Simulation summary

| Compound | Symmetry | Functional | Remark | Result | experiment |
|---|---|---|---|---|---|
| CuScO2 | C2/m, no. 12 | DFT-r2SCAN | doubtful: two programs disagree under PBEsol | isotropically averaged linear thermal expansion coefficient (TEC) at 300 K 2.812 10⁻⁶/K | - |
| BaWO4 | I41/amd, no. 141 | DFT-PBEsol | doubtful: two programs disagree under PBEsol | isotropically averaged linear thermal expansion coefficient (TEC) at 300 K 4.495 10⁻⁶/K | BaWO4 (I41/a): linear thermal expansion coefficient = 10.95 10⁻⁶/K (single crystal, in the basal plane, 303.15 to 1423.15 K, dilatometry) |
| CuAuIn4 | P4/mmm, no. 123 | DFT-PBEsol | doubtful: differences from other cells or methods may come from unequal k-meshes, smearings or other settings | isotropically averaged linear thermal expansion coefficient (TEC) at 300 K 18.66 10⁻⁶/K; heat-capacity-weighted average of the mode Grüneisen parameters at 300 K 2.124 | - |
| ordered Mg0.8Cd0.2Te | I-4m2, no. 119 | DFT-PBEsol | doubtful: two programs disagree under PBEsol | isotropically averaged linear thermal expansion coefficient (TEC) at 300 K 2.032 10⁻⁶/K | - |